Calculated properties

Task: estimate the PET-OMat-S (machine-learned potential) result for KAsS₂ [R3̄m].
Answer: elastic tensor component C44 27.47 GPa, isotropic Poisson ratio (VRH) 0.242, speed of sound (longitudinal, polycrystalline) 5.175 km/s, shear sound speed (polycrystalline) 3.017 km/s and Debye temperature ΘD from the average sound velocity 347.7 K

Task: estimate the PET-OMAD-S (machine-learned potential) result for Ca₂AsBr [R3̄m].
Answer: elastic tensor component C44 17.39 GPa, isotropic Poisson ratio (VRH) 0.235, speed of sound (longitudinal, polycrystalline) 4.036 km/s, shear sound speed (polycrystalline) 2.374 km/s and Debye temperature ΘD from the average sound velocity 260.0 K

Q: What does PBEsol give for Cu3Au-type TiIr₃?
A: The elastic tensor component C44 is 254.5 GPa, the isotropic Poisson ratio (VRH) is 0.260, the speed of sound (longitudinal, polycrystalline) is 5.607 km/s, the shear sound speed (polycrystalline) is 3.194 km/s and the Debye temperature ΘD from the average sound velocity is 437.6 K.

Q: What does PBE give for HgAgO [F4̄3m]?
A: The elastic tensor component C44 is 3.57 GPa, the isotropic Poisson ratio (VRH) is 0.445, the speed of sound (longitudinal, polycrystalline) is 2.996 km/s, the shear sound speed (polycrystalline) is 0.944 km/s and the Debye temperature ΘD from the average sound velocity is 123.9 K.

Task: estimate the LDA result for TiWMoNi [F4̄3m].
Answer: elastic tensor component C44 100.5 GPa, isotropic Poisson ratio (VRH) 0.363, speed of sound (longitudinal, polycrystalline) 5.501 km/s, shear sound speed (polycrystalline) 2.552 km/s and Debye temperature ΘD from the average sound velocity 355.5 K

Task: estimate the PBEsol result for rutile SnO₂ [P4₂/mnm].
Answer: elastic tensor component C44 88.22 GPa, highest Gamma-point phonon wavenumber of the calculated cell 733.4 1/cm and isotropic Poisson ratio (VRH) 0.301
In the lab, it shows a C44 of 103 GPa (single crystal, ultrasonic pulse superposition) and a Poisson's ratio of 0.294 (rutile, 298 K, Hill average from single-crystal constants, ultrasonic pulse).

Q: What does PET-OMat-S (machine-learned potential) give for TaVC2 [R3m]?
A: The elastic tensor component C44 is 49.88 GPa, the isotropic Poisson ratio (VRH) is 0.376, the speed of sound (longitudinal, polycrystalline) is 5.721 km/s, the shear sound speed (polycrystalline) is 2.552 km/s and the Debye temperature ΘD from the average sound velocity is 366.0 K.

Task: estimate the PET-OMAD-S (machine-learned potential) result for CdAlGaS4 [I-4].
Answer: elastic tensor component C44 32.30 GPa, highest Gamma-point phonon wavenumber of the calculated cell 439.1 1/cm, formation energy referenced to the I4̄ phases of CdGa₂S₄ and CdAl₂S₄ -0.427 meV per atom, isotropic Poisson ratio (VRH) 0.262, speed of sound (longitudinal, polycrystalline) 4.462 km/s and shear sound speed (polycrystalline) 2.533 km/s

Task: estimate the PET-MAD-S 1.6 (machine-learned potential) result for Ta₂WN₃ [P6̄m2].
Answer: elastic tensor component C44 158.6 GPa, isotropic Poisson ratio (VRH) 0.241, speed of sound (longitudinal, polycrystalline) 5.775 km/s, shear sound speed (polycrystalline) 3.374 km/s and Debye temperature ΘD from the average sound velocity 508.0 K

Q: What does PET-OMAD-S (machine-learned potential) give for YGa2 [P6/mmm]?
A: The elastic tensor component C44 is 52.54 GPa, the isotropic Poisson ratio (VRH) is 0.203, the speed of sound (longitudinal, polycrystalline) is 4.813 km/s, the shear sound speed (polycrystalline) is 2.938 km/s and the Debye temperature ΘD from the average sound velocity is 354.9 K.

Q: What does PET-OMAD-S (machine-learned potential) give for GaBAs₂ [P4̄m2]?
A: The elastic tensor component C44 is 69.64 GPa, the isotropic Poisson ratio (VRH) is 0.243, the estimated Vickers hardness (empirical correlation) is 8.643 GPa, the speed of sound (longitudinal, polycrystalline) is 5.606 km/s, the shear sound speed (polycrystalline) is 3.264 km/s and the Debye temperature ΘD from the average sound velocity is 412.9 K.

Q: What does PBEsol give for rock-salt NaBr [Fm3̄m] (pressure: 2 GPa)?
A: The elastic tensor component C44 is 9.80 GPa, the isotropic Poisson ratio (VRH) is 0.292, the speed of sound (longitudinal, polycrystalline) is 3.807 km/s, the shear sound speed (polycrystalline) is 2.062 km/s and the Debye temperature ΘD from the average sound velocity is 237.5 K.
Measurements on NaBr (Fm-3m) at ambient pressure find a Poisson's ratio of 0.25 (polycrystal, 298 K). Measurements on NaBr (cubic, Fm-3m) at ambient pressure find a Debye temperature of 225 K (single crystal). Measurements on NaBr (rock salt, Fm-3m) at ambient pressure find a longitudinal speed of sound of 3.355 km/s (295 K, Hill average of single-crystal elastic constants, ultrasonic pulse) and a transverse speed of sound of 1.912 km/s (300 K, Hill average of single-crystal elastic constants, ultrasonic pulse). Measurements on NaBr (rock-salt, Fm-3m) at ambient pressure find a C44 of 9.7 GPa (single crystal, 293 K).

Q: What does GFN1-xTB (tight binding) give for SnSi₅ [I4̄m2]?
A: The elastic tensor component C44 is 42.09 GPa, the isotropic Poisson ratio (VRH) is 0.302, the estimated Vickers hardness (empirical correlation) is 5.569 GPa, the speed of sound (longitudinal, polycrystalline) is 6.519 km/s, the shear sound speed (polycrystalline) is 3.469 km/s and the Debye temperature ΘD from the average sound velocity is 403.4 K.

Q: What does PET-OMAD-S (machine-learned potential) give for BiScAl₂N₄ [R3̄m]?
A: The elastic tensor component C44 is 114.6 GPa, the isotropic Poisson ratio (VRH) is 0.258, the speed of sound (longitudinal, polycrystalline) is 7.202 km/s, the shear sound speed (polycrystalline) is 4.115 km/s and the Debye temperature ΘD from the average sound velocity is 614.0 K.

Task: estimate the MACE-MPA-0 (machine-learned potential) result for CoRhAl3 [P3m1].
Answer: elastic tensor component C44 74.28 GPa, isotropic Poisson ratio (VRH) 0.282, speed of sound (longitudinal, polycrystalline) 6.574 km/s, shear sound speed (polycrystalline) 3.624 km/s and Debye temperature ΘD from the average sound velocity 490.7 K

Task: estimate the PBEsol result for cubic BP.
Answer: elastic tensor component C44 188.2 GPa, isotropic Poisson ratio (VRH) 0.134, estimated Vickers hardness (empirical correlation) 24.70 GPa, speed of sound (longitudinal, polycrystalline) 11.36 km/s, shear sound speed (polycrystalline) 7.380 km/s and Debye temperature ΘD from the average sound velocity 1066 K
As measured, it has a C44 of 190 GPa (single crystal, picosecond interferometry at room temperature), a Poisson's ratio of 0.19, a Knoop hardness of 3200 kgf/mm² (sphalerite) and a Debye temperature of 980 K (sphalerite, approximate, low-temperature form).

Task: estimate the PBEsol result for LiPtIn2 [Fm-3m].
Answer: elastic tensor component C44 62.39 GPa, isotropic Poisson ratio (VRH) 0.341, speed of sound (longitudinal, polycrystalline) 3.758 km/s, shear sound speed (polycrystalline) 1.847 km/s and Debye temperature ΘD from the average sound velocity 239.0 K

Task: estimate the r2SCAN result for B2 YRh [Pm-3m].
Answer: elastic tensor component C44 37.85 GPa, isotropic Poisson ratio (VRH) 0.358, speed of sound (longitudinal, polycrystalline) 4.554 km/s, shear sound speed (polycrystalline) 2.140 km/s and Debye temperature ΘD from the average sound velocity 264.6 K

Q: What does PBE give for rock-salt LaTe [Fm3̄m]?
A: The elastic tensor component C44 is 8.50 GPa and the isotropic Poisson ratio (VRH) is 0.326.

Q: What does PET-OMAD-S (machine-learned potential) give for CdSO₄ [I4̄]?
A: The elastic tensor component C44 is 7.18 GPa, the isotropic Poisson ratio (VRH) is 0.324, the speed of sound (longitudinal, polycrystalline) is 2.822 km/s, the shear sound speed (polycrystalline) is 1.442 km/s and the Debye temperature ΘD from the average sound velocity is 184.1 K.

Q: What does PBEsol give for fluorite-type LuH₂?
A: The elastic tensor component C44 is 80.09 GPa, the isotropic Poisson ratio (VRH) is 0.248, the speed of sound (longitudinal, polycrystalline) is 4.304 km/s, the shear sound speed (polycrystalline) is 2.492 km/s and the Debye temperature ΘD from the average sound velocity is 379.9 K.
Measurements on it find a Debye temperature of 361 K.

Task: estimate the MACE-MPA-0 (machine-learned potential) result for HfVNbN₃ [I4mm] (remark: not the ground state).
Answer: elastic tensor component C44 65.35 GPa, isotropic Poisson ratio (VRH) 0.337, speed of sound (longitudinal, polycrystalline) 6.773 km/s, shear sound speed (polycrystalline) 3.356 km/s and Debye temperature ΘD from the average sound velocity 508.7 K

Task: estimate the LDA result for B2 RhAl [Pm-3m] (at 6 GPa).
Answer: elastic tensor component C44 135.9 GPa, isotropic Poisson ratio (VRH) 0.305, speed of sound (longitudinal, polycrystalline) 6.862 km/s, shear sound speed (polycrystalline) 3.638 km/s and Debye temperature ΘD from the average sound velocity 521.2 K

Task: estimate the MACE-MPA-0 (machine-learned potential) result for InBP₂ [R3̄m].
Answer: elastic tensor component C44 11.15 GPa, isotropic Poisson ratio (VRH) 0.409, speed of sound (longitudinal, polycrystalline) 4.257 km/s, shear sound speed (polycrystalline) 1.671 km/s and Debye temperature ΘD from the average sound velocity 220.0 K

Q: What does PET-OMAD-S (machine-learned potential) give for Zn2STe [P-4m2]?
A: The elastic tensor component C44 is 35.02 GPa, the isotropic Poisson ratio (VRH) is 0.293, the speed of sound (longitudinal, polycrystalline) is 4.362 km/s, the shear sound speed (polycrystalline) is 2.362 km/s and the Debye temperature ΘD from the average sound velocity is 274.4 K.

Task: estimate the PBEsol result for LuHgSn [F4̄3m].
Answer: elastic tensor component C44 1.50 GPa, isotropic Poisson ratio (VRH) 0.483, speed of sound (longitudinal, polycrystalline) 2.522 km/s, shear sound speed (polycrystalline) 0.451 km/s and Debye temperature ΘD from the average sound velocity 51.84 K

Task: estimate the WC result for Pb₂HgTe₃ [P3̄m1].
Answer: elastic tensor component C44 14.10 GPa, isotropic Poisson ratio (VRH) 0.386, speed of sound (longitudinal, polycrystalline) 2.768 km/s, shear sound speed (polycrystalline) 1.194 km/s and Debye temperature ΘD from the average sound velocity 127.2 K

Q: What does PET-OMAD-S (machine-learned potential) give for SnGeS₂ [P4/mmm]?
A: The elastic tensor component C44 is 14.22 GPa, the isotropic Poisson ratio (VRH) is 0.319, the speed of sound (longitudinal, polycrystalline) is 4.619 km/s, the shear sound speed (polycrystalline) is 2.382 km/s and the Debye temperature ΘD from the average sound velocity is 286.0 K.

Q: What does PBEsol give for InBAs₂ [P4̄m2]?
A: The elastic tensor component C44 is 53.75 GPa, the isotropic Poisson ratio (VRH) is 0.278, the estimated Vickers hardness (empirical correlation) is 6.497 GPa, the speed of sound (longitudinal, polycrystalline) is 4.957 km/s, the shear sound speed (polycrystalline) is 2.748 km/s and the Debye temperature ΘD from the average sound velocity is 335.4 K.

Q: What does PBEsol give for TaWMoIr [F4̄3m]?
A: The elastic tensor component C44 is 129.1 GPa, the isotropic Poisson ratio (VRH) is 0.361, the speed of sound (longitudinal, polycrystalline) is 4.888 km/s, the shear sound speed (polycrystalline) is 2.279 km/s and the Debye temperature ΘD from the average sound velocity is 305.6 K.

Task: estimate the PET-OMAD-S (machine-learned potential) result for CdGeO3 ilmenite [R-3].
Answer: elastic tensor component C44 32.56 GPa, isotropic Poisson ratio (VRH) 0.354, speed of sound (longitudinal, polycrystalline) 5.861 km/s, shear sound speed (polycrystalline) 2.786 km/s and Debye temperature ΘD from the average sound velocity 415.0 K
Experimentally, CdGeO3 (phase not stated) has a longitudinal speed of sound of 4.78 km/s (polycrystal, complex structure, not garnet, bulk density 5.71 g/cm3) and a transverse speed of sound of 2.44 km/s (polycrystal, complex structure, not garnet, bulk density 5.71 g/cm3).

Task: estimate the PBE result for SrTl [Pm3̄m].
Answer: elastic tensor component C44 20.63 GPa, isotropic Poisson ratio (VRH) 0.240, speed of sound (longitudinal, polycrystalline) 2.553 km/s, shear sound speed (polycrystalline) 1.493 km/s and Debye temperature ΘD from the average sound velocity 150.3 K